Computed values

InPS4 (I-4, #82); HSE06; theoretical VBM–CBM gap 3.5 eV [experiment: band gap = 3.44 eV]
wurtzite indium nitride, ε_biax = -2.4% in the (0001) plane, all other strains zero; PBE; theoretical VBM–CBM gap 0.0 eV [experiment: unstrained InN (P63mc): band gap = 0.7 eV (approximate)]
VNICl3 (P-1, #2); HSE06; theoretical VBM–CBM gap 2.4 eV
KTlAg2S2 (Pm, #6); DD-r²SCANH with spin-orbit coupling; theoretical VBM–CBM gap 2.0 eV
face-centered cubic titanium; MS2; theoretical VBM–CBM gap 0.0 eV [experiment: Ti (P63/mmc): band gap = 0 eV (a metal, no gap)]
lead sulfide (P42/mmc, #131); LDA; theoretical VBM–CBM gap 0.0 eV [experiment: PbS (phase not stated): band gap = 0.41 eV (direct, bulk)]
HfNiGe (F-43m, #216), ε_biax = -3.6% in the (001) plane, all other strains zero; HSE03; theoretical VBM–CBM gap 0.6 eV
Ba2LuTaO6 (Fm-3m); GW (G0W0@r²SCAN); theoretical VBM–CBM gap 5.5 eV